[DFT (r2SCAN)] HfGeO4 [I41/a], +2.4% [100] uniaxial strain: volume = 10.4 Å³ per atom [experimental value: unstrained HfGeO4 (I41/a): volume 10.34 Å³/atom (diffraction)]
[DFT (r2SCAN)] Cu3Pt4Mn [I4/mmm]: volume = 13.8 Å³ per atom
[DFT (PBEsol)] Zn2Au7 [P-31m]: volume = 16.4 Å³ per atom
[DFT (r2SCAN)] Bi2O2Te [I4/mmm], +2% [001] uniaxial strain: volume = 20.6 Å³ per atom
[DFT (r2SCAN)] InTlCs2Te2 [Pm], m/n superlattice, m = 2, n = 2: volume = 45.8 Å³ per atom
[r2SCAN+U] NpLaO4 [R-3m]: volume = 13.9 Å³ per atom
[DFT (r2SCAN)] CuFr5O2Po [P4/mmm], +1% [110] uniaxial strain: volume = 41.0 Å³ per atom
[r2SCAN+U] CrFeMgO4 [Imma]: volume = 10.6 Å³ per atom
[DFT (PBEsol)] AgAsF4 [Pmn21]: volume = 12.8 Å³ per atom
[rSCAN] PdRh3 [I4/mmm]: volume = 14.1 Å³ per atom
[r2SCAN+rVV10] CuSi4O8N2Cl [P21/m]: volume = 15.2 Å³ per atom
[DFT (r2SCAN)] FrNb(PO4)2 [C2/m]: volume = 17.4 Å³ per atom
[rVV10] Mo2PtWS8 [P-6m2]: volume = 18.9 Å³ per atom
[DFT (r2SCAN)] SnPbPt2Li4 [P-4m2]: volume = 16.2 Å³ per atom
[DFT (r2SCAN)] GaPtTb [Pnma]: volume = 19.5 Å³ per atom [experimental value: volume 19.24 Å³/atom (diffraction)]
[EAM (force field)] TaW5Pt2 [P-4m2]: volume = 16.8 Å³ per atom
[r2SCAN+D3(BJ)] AsS [P-3m1]: volume = 20.8 Å³ per atom [experimental value: AsS (P21/c): volume 24.99 Å³/atom (293 K, diffraction)]
[PET-MAD-S 1.6 (machine-learned potential)] Nb3WO6 [R3]: volume = 11.4 Å³ per atom
[SevenNet-0+D3(BJ) (machine-learned potential)] YSc3Ga2N6 [P2/m]: volume = 11.4 Å³ per atom
[DFT (r2SCAN)] CuPt7 [Fm-3m]: volume = 14.9 Å³ per atom [experimental value: volume 14.77 Å³/atom (diffraction)]
[PET-OMAD-S+D3(BJ) (machine-learned potential)] Al3PSb2 [I-4m2], biaxially strained by -1% in the (110) plane: volume = 24.9 Å³ per atom
[SevenNet-l3i5 (machine-learned potential)] Y3ZnGa2 [P4/mmm]: volume = 23.0 Å³ per atom
[DFT (r2SCAN)] NiPd6Co2 [Fmmm]: volume = 13.8 Å³ per atom
[DFT (r2SCAN)] OsB [P-6m2]: volume = 10.3 Å³ per atom
[r2SCAN+SOC] ZnAgSc4 [P4/mmm]: volume = 21.4 Å³ per atom
[DFT (r2SCAN)] Zn2Zr2Sc [Cmcm]: volume = 19.4 Å³ per atom
[PET-MAD-S 1.6 (machine-learned potential)] Ti3W5 [P-4m2]: volume = 16.2 Å³ per atom
[r2SCAN+rVV10] Bi2La3Te [P-3m1]: volume = 35.5 Å³ per atom
[PBE0+SOC] ScSF [P4/nmm]: volume = 13.7 Å³ per atom
[Hartree-Fock] Pb2AlTaO6 [Fm-3m]: volume = 12.2 Å³ per atom
[DFT (r2SCAN)] ZnZrSc2 [Imm2]: volume = 21.3 Å³ per atom
[DFT (PBEsol)] Ga5InB2Sb8 [R3m], -2% [11-20] uniaxial strain: volume = 26.2 Å³ per atom